DFT results

We ran r2SCAN with HSE06 band edges on oxygen-site nitrogen in orthorhombic CaC2O4 in Pmna (crystallographic site 8i, (x, y, z) = (0.18, 0.05, 0.39)) and found that its unpaired electrons (charge +1) is 0.00, its unpaired electrons (charge 0) is 1 and its unpaired electrons (charge -1) is 0.00.

When cubic NF3 in I-43m is calculated with the Bethe-Salpeter equation for an X-ray absorption spectrum (on r2SCAN's bands), the cross-section at the first peak of the F K edge by the Bethe-Salpeter equation is 4.80 Mb.

When orthorhombic K3Eu(BO3)2 in Pnnm is calculated with DFT-r2SCAN, the volume is 15 Å³/atom.

In the lab, Sc2Si2O7 (C2/m) shows a linear thermal expansion coefficient of 5.4 10⁻⁶/K (polycrystal, 295 to 1523 K, dilatometry up to 1250 °C). When thortveitite (Sc2Si2O7) in C2/m is calculated with DFT-r2SCAN, the share of the positive part of the expansion at 300 K that modes with a negative Grüneisen parameter cancel, by r2SCAN is 28 % and the mean linear thermal expansion at 300 K in the full quasi-harmonic approximation by r2SCAN is 2.6 10⁻⁶/K.